First-principles data

When C11H15BO3 (No. 2) is calculated with HSE06, the computed lowest direct bandgap is 4.28 eV and the computed band gap including spin-orbit coupling is 4.27 eV. We ran HSE06 on Cu2DyO2Se2Tb (No. 99) (remark: 4f levels left out) and found that its computed lowest direct bandgap is 2.41 eV. When ClCsN (No. 14) is calculated with r2SCAN+rVV10, the computed lowest direct bandgap is 4.22 eV. When BaO (baria) (No. 194) is calculated with r2SCAN, the computed lowest direct bandgap is 2.75 eV. As measured, BaO (NaCl type, Fm-3m) has a smallest direct gap of 3.98 eV (single crystal, 2 K, direct gap at X point). When a random solid solution of ZrS1.5Te1.5 (No. 11) is calculated with HSE06, the computed lowest direct bandgap is 0.84 eV. We ran HSE06+D3 on rock-salt lead polonide and found that its computed lowest direct bandgap is 0.51 eV, its computed band gap including spin-orbit coupling is 0.00 eV, its ρ is 10.05 g/cm³ and its energy relative to the most stable decomposition products is -125 meV per atom. Experimentally, it has a density of 9.6 g/cm³ (halite). When Ba2In2MgP4 (No. 12) is calculated with r2SCAN+rVV10, the computed lowest direct bandgap is 1.11 eV. When TlBaSCl (R3m) is calculated with HSE06, the computed lowest direct bandgap is 3.44 eV, the computed band gap including spin-orbit coupling is 3.30 eV and the computed SOC-corrected minimum direct gap is 3.30 eV. We ran AM05 on beta-dipotassium chromate and found that its computed lowest direct bandgap is 3.06 eV. When C24H40N2O12 (No. 2) is calculated with HSE06, the computed lowest direct bandgap is 3.28 eV and the computed band gap including spin-orbit coupling is 3.23 eV. When AgGaCr2O8·2H2O (No. 2) is calculated with r2SCAN, the computed lowest direct bandgap is 1.57 eV. We ran r2SCAN on NaO8PmS2 (No. 11) (remark: 4f levels left out) and found that its computed lowest direct bandgap is 6.07 eV. We ran HSE06 on H8La2Mg (No. 71) and found that its computed lowest direct bandgap is 3.08 eV and its computed band gap including spin-orbit coupling is 2.15 eV. We ran HSE06 on Y2Se3 (P21/m) and found that its computed lowest direct bandgap is 2.31 eV and its computed band gap including spin-orbit coupling is 2.23 eV. When Co2F6Zn (No. 162) is calculated with HSE06, the computed lowest direct bandgap is 4.67 eV. We ran HSE06 on Cl6Cu2Fe (No. 2) and found that its computed lowest direct bandgap is 1.32 eV. When Au3CuTe2 (No. 166) is calculated with HSE06, the computed lowest direct bandgap is 1.75 eV, the computed band gap including spin-orbit coupling is 1.26 eV and the computed SOC-corrected minimum direct gap is 1.46 eV. We ran HSE06 on BaYBSe4 (P21/m) and found that its computed lowest direct bandgap is 2.43 eV and its computed band gap including spin-orbit coupling is 2.07 eV. We ran HSE06 on Br7CsIn2Sn2 (No. 44) and found that its computed lowest direct bandgap is 1.84 eV, its computed band gap including spin-orbit coupling is 1.68 eV and its computed SOC-corrected minimum direct gap is 1.68 eV. When chalcopyrite copper indium disulfide is calculated with HSE06, the computed lowest direct bandgap is 1.22 eV. In the lab, CuInS2 (I-42d) shows a band gap of 1.53 eV (chalcopyrite). We ran HSE06 on Br6CsDyMn (No. 149) (remark: 4f levels left out) and found that its computed lowest direct bandgap is 4.87 eV. When C3H8NO6PZn (No. 14) is calculated with HSE06, the computed lowest direct bandgap is 6.84 eV and the computed band gap including spin-orbit coupling is 6.77 eV. When Cs2HfBrCl5 (I4mm) is calculated with HSE06, the computed lowest direct bandgap is 4.98 eV, the computed band gap including spin-orbit coupling is 4.79 eV and the computed SOC-corrected minimum direct gap is 4.79 eV. When Ge5Se4Te (No. 12) is calculated with HSE06, the computed lowest direct bandgap is 0.34 eV, the computed band gap including spin-orbit coupling is 0.30 eV and the computed SOC-corrected minimum direct gap is 0.30 eV. When cubic rubidium hexafluorotitanate(IV) is calculated with HSE06, the computed lowest direct bandgap is 7.33 eV and the computed band gap including spin-orbit coupling is 7.31 eV. When Co3O14P4 (No. 14) is calculated with HSE06, the computed lowest direct bandgap is 0.33 eV. We ran HSE06 on Al2GaN3 (No. 8) and found that its computed lowest direct bandgap is 4.68 eV and its computed band gap including spin-orbit coupling is 4.68 eV. In experiments on Al2GaN3 (alloy, P63mc), the band gap is 4.87 eV (film, optical transmittance and reflectance). When C5H5NO2 (P212121) is calculated with HSE06, the computed lowest direct bandgap is 4.73 eV and the computed band gap including spin-orbit coupling is 4.72 eV. We ran HSE06 on C12H18Cl4N4Zn (No. 2) and found that its computed lowest direct bandgap is 4.08 eV and its computed band gap including spin-orbit coupling is 3.99 eV. We ran vdW-DF-cx on Cs2CrO4 (dicesium chromate) (No. 62) and found that its computed lowest direct bandgap is 3.17 eV. We ran HSE06 on Na2HgTe2 (Ibam) and found that its computed lowest direct bandgap is 1.70 eV and its computed band gap including spin-orbit coupling is 1.04 eV. When O5S2Sm2Ti2 (No. 139) (structure from r2SCAN relaxation) is calculated with an optimally tuned hybrid (remark: 4f levels left out), the computed lowest direct bandgap is 2.49 eV. Measurements on it find a band gap of 2.13 eV.